Computed values

Crystal & Symmetry & System & Functional & Result & measured \\
\hline
(100)-oriented Mn$_{3}$Ge$_{5}$ surface & P-4n2, tetragonal & terminated by Ge (out of 3 Ge) over Ge, Ge, 2 Ge (out of 3 Ge), 6 Mn and 3 Ge & DFT (r2SCAN) & Δz of surface Ge (positive away from the slab center) 0.14 Å & - \\
Ca$_{2}$HfTiP$_{4}$ & P2/m, monoclinic & - & DFT (r2SCAN) & electric field gradient V$_{zz}$ at Hf -5.11 ×10²¹ V/m²; Hf quadrupolar asymmetry parameter η$_{Q}$ 0.20; modulus of the hafnium nuclear quadrupole coupling e²Qq/h 417 MHz; highest-frequency Hf NQR line 88.9 MHz; electric field gradient V$_{zz}$ at Ti -1.19 ×10²¹ V/m²; Ti quadrupolar asymmetry parameter η$_{Q}$ 0.08 & - \\
CuBS$_{2}$ & I-42d, tetragonal & +1.5% equibiaxial strain in (100) & r2SCAN-L & calculated direct band gap 2.009 eV & unstrained CuBS2 (I-42d): band gap = 3.61 eV (powder, UV-Vis diffuse reflectance) \\
BaZrWN4 & P21/m & - & DFT (r2SCAN) & magnetization M 0.00 Bohr magnetons per atom & - \\
NiPdGe2 & Pmc21 & - & DFT (r2SCAN) & n(Ge 4p) per atom summed over filled states 2.7; Ge 4p-band center vs. E$_{F}$ (occupied states) -4.06 eV & - \\
Sc$_{12}$Ni$_{5}$Sb & Immm, orthorhombic & - & DFT (r2SCAN) & Sc 3d partial density of states at the Fermi level per eV per Sc atom 0.80; Ni 3d partial density of states at the Fermi level per eV per Ni atom 0.35; Sb 5s partial density of states at the Fermi level per eV per Sb atom 0.009; Sb 5p partial density of states at the Fermi level per eV per Sb atom 0.12 & - \\
Cs$_{3}$Ag$_{2}$PdCl$_{9}$ & P-3m1, trigonal & - & r2SCAN+rVV10 & electric field gradient V$_{zz}$ at Ag 0.72 ×10²¹ V/m²; Ag quadrupolar asymmetry parameter η$_{Q}$ 0.00 & - \\
ScFeRu$_{2}$C & P4/mmm, tetragonal & - & r2SCAN + spin-orbit coupling & orbital moment μ$_{L}$ of Fe for spins parallel to the a axis 0.032 μB & - \\